DFT results

r²SCAN gives the (110) facet of CuCo<sub>4</sub>GaS<sub>8</sub> (F-43m, No. 216) (2 S termination above 2 Co, from the bulk band edges) a surface ionization energy of 6.13 eV.
r²SCAN gives ScGa(BO<sub>3</sub>)<sub>2</sub> (R-3, No. 148) (T/K = 600) a lattice thermal conductivity of 7.0 W/(m K), an isotopically pure lattice thermal conductivity of 7.1 W/(m K), a lattice thermal conductivity in 100 nm grains of 5.5 W/(m K), a lattice thermal diffusivity of 1.9 mm²/s, an isochoric heat capacity of 3.76 MJ/(m³ K) and a heat capacity weighted anharmonic linewidth percent of frequency of 2.5.
r²SCAN predicts that Mn<sub>16</sub>GeC<sub>4</sub> (C2/m, No. 12) has an electrons per atom (filled shells, Mn 3d) of 5.6, a band centre from the Fermi level (filled shells, Mn 3d) of -2.93 eV, an electrons per atom (filled shells, Ge 4s) of 1.5, a band centre from the Fermi level (filled shells, Ge 4s) of -10.08 eV, an electrons per atom (filled shells, Ge 4p) of 3.5 and a band centre from the Fermi level (filled shells, Ge 4p) of -4.33 eV.
r²SCAN shifted to the HSE06 gap gives SrAg<sub>2</sub>HfF<sub>8</sub> (Pmmm, No. 47) a refractive index at long wavelengths of 1.58, an electronic permittivity of 2.51, a refractive index at 589 nm of 1.60, a birefringence at long wavelengths of 0.008, a birefringence at 589 nm of 0.009 and a Abbe number of 68.
r²SCAN+rVV10 gives Sr<sub>2</sub>P (R-3m, No. 166) a mean interband ε2 from 800 to 2500 nm of 4.3.
GGA-PBEsol predicts that the (001) facet of Hf<sub>2</sub>Sb (I4/mmm, No. 139) (18.9 Å thick film) has a surface energy of 2.50 J/m².
r²SCAN predicts that AgGaCr<sub>4</sub>Se<sub>8</sub> (F-43m, No. 216) has an energy above hull of 0.0 meV/atom, a cohesive energy of 3.62 eV/atom and a density of 5.60 g/cm³.
r²SCAN gives CaLa<sub>14</sub>Al (P4/mmm, No. 123) a bulk modulus of 23 GPa.
r²SCAN+rVV10 gives LaYSe<sub>2</sub> (R-3m, No. 166) a nearest neighbours (Y–Se) of 2.87 Å and a nearest neighbours (La–Se) of 3.04 Å.
r²SCAN gives NbVMn2 (Fm-3m) (remark: metallic, and in good metals electrons carry most of the heat) a bulk over shear modulus of 1.65, a longitudinal sound speed of 4.91 km/s, a transverse sound speed of 2.84 km/s, a mean sound speed of 3.15 km/s, a Debye temperature of 387 K and a minimum lattice thermal conductivity of 1.0 W/(m K).
r²SCAN+rVV10 predicts that C10H14MnO9 (P-1) has a largest spin moment within a sphere of 4.22 μB.
HSE predicts that the O 1s photoelectron line of BaGe<sub>4</sub>O<sub>9</sub> (P321, No. 150) has a binding energy from the valence band top of 527.13 eV.
r²SCAN+rVV10 with HSE06 band edges gives an In atom occupying a Cd lattice site in ordered CdTe<sub>0.25</sub>Se<sub>0.75</sub> (P-43m, No. 215) (growth conditions giving the lowest defect formation energy) (remark: further charges may be stable) a formation energy with Fermi level at valence band top (charge +1) of -1.08 eV and a formation energy with Fermi level at valence band top (charge 0) of 0.31 eV.
HSE06+D3(BJ) predicts that C<sub>16</sub>H<sub>22</sub>Br<sub>6</sub>F<sub>2</sub>As<sub>2</sub>Sn (P-1, No. 2) has a volume of 13.5 Å³ per atom.
r²SCAN+rVV10 gives CuAu-ordered CuInTe<sub>2</sub> (T/K = 300) a lattice thermal conductivity within one 100 nm grain (a) of 4.7 W/(m K), a lattice thermal conductivity within one 100 nm grain (b) of 4.7 W/(m K) and a lattice thermal conductivity within one 100 nm grain (c) of 3.2 W/(m K).
r²SCAN predicts that the (10-1) facet of CaAl<sub>2</sub>O<sub>4</sub>-II (remark: perhaps lowered by a distortion) has a surface energy of 1.31 J/m².
SCAN+rVV10 gives the (0001) facet of Au<sub>6</sub>GeBi<sub>2</sub> (P-3m1, No. 164) (11.6 Å thick film) (remark: doubtful: it includes the strain energy of another functional's geometry) a surface energy of 0.84 J/m².
r²SCAN+rVV10 predicts that KBr<sub>2</sub>F<sub>8</sub> (C2/m, No. 12) has a net moment of 0.00 μB per atom.
r²SCAN+rVV10 predicts that Rb<sub>2</sub>NaNbS<sub>4</sub> (P-1, No. 2) has a calculated least direct gap of 2.71 eV.
r²SCAN+rVV10 gives C<sub>4</sub>H<sub>8</sub>CdF<sub>4</sub>MoN<sub>2</sub>O<sub>4</sub> (P3<sub>2</sub>21, No. 154) a distance to the next valence band of 0.00 eV.
r²SCAN+rVV10 predicts that PbH2F6 (C2/c) has a volume of 10.9 Å³ per atom.
r²SCAN predicts that Au<sub>3</sub>GaSn<sub>2</sub> (I4/mmm, No. 139) has a resistivity times mean free path along worst axis of 8.60 ×10⁻¹⁶ Ω m².
r²SCAN+rVV10 gives Cu<sub>2</sub>Te<sub>3</sub> (C2/m, No. 12) a plasma frequency of 4.00 eV, a rms Fermi velocity of 6.02 ×10⁵ m/s, a resistivity times mean free path of 20.0 ×10⁻¹⁶ Ω m², a lowest plasma frequency of 3.23 eV, a highest plasma frequency of 4.38 eV and a resistivity times mean free path along best axis of 17.3 ×10⁻¹⁶ Ω m².
r²SCAN gives La<sub>7</sub>Pt<sub>5</sub>Ag (Cmcm, No. 63) a states at the Fermi level of 0.66 per eV per atom.
PET-OMat (a learned potential that was trained on PBE), at its own relaxed structure and not DFT's predicts that Hf2Au (I4/mmm) has a volume of 20.6 Å³ per atom. When it is measured, the volume is 20.19 Å³/atom (diffraction).
GGA-PBEsol gives MgAg2TiSe4 (I-4) (+2.25% shear strain between [110] and [001]) an energy relative to the unstrained cell of 0.451 meV/atom and a shear stress of 0.257 GPa.
r²SCAN predicts that Fe<sub>6</sub>IrGa (R-3m, No. 166) (remark: metallic, and in good metals electrons carry most of the heat) has a bulk over shear modulus of 2.59, a longitudinal sound speed of 5.24 km/s, a transverse sound speed of 2.65 km/s, a mean sound speed of 2.97 km/s, a Debye temperature of 380 K and a minimum lattice thermal conductivity of 1.1 W/(m K).
r²SCAN predicts that BaZn5Ga7 (Imm2) has a permittivity at 633 nm (ε1) of -33 and a permittivity at 633 nm (ε2) of 31.
r²SCAN gives L12 MnZn<sub>3</sub> a mean linear thermal expansion (100 K) of 13.9 ppm/K, a mean linear thermal expansion (200 K) of 18.6 ppm/K, a mean linear thermal expansion (300 K) of 19.8 ppm/K, a mean linear thermal expansion (400 K) of 20.0 ppm/K, a mean linear thermal expansion (500 K) of 20.0 ppm/K and a mean linear thermal expansion (700 K) of 21.0 ppm/K.
r²SCAN with spin–orbit coupling predicts that mobile electrons in zinc-blende GaSb (remark: The undoped crystal's own electrons and holes change the coefficient by 10 μV/K or more up to 10¹⁸ per cm³ at 600 K and up to 10¹⁹ at 900 K, and the second set's often at heavier doping and lower temperature too. Those values hang on the gap, and on giving electrons and holes the same relaxation time. r2SCAN usually makes a gap too narrow. HSE06 gives these bands a gap of 0.66 eV) has a highest power factor over relaxation time (with a coefficient of at least 100 microvolt per K, 600 K) of 39 ×10¹⁰ W/(m K² s).
r²SCAN predicts that SrSiO<sub>3</sub> (Pna2<sub>1</sub>, No. 33) has a mean Bader charge (Sr) of 1.67 e, a mean Bader charge (Si) of 3.31 e and a mean Bader charge (O) of -1.66 e.
HSE predicts that CuFe2Cl6 (Cc) has a calculated least direct gap of 1.36 eV.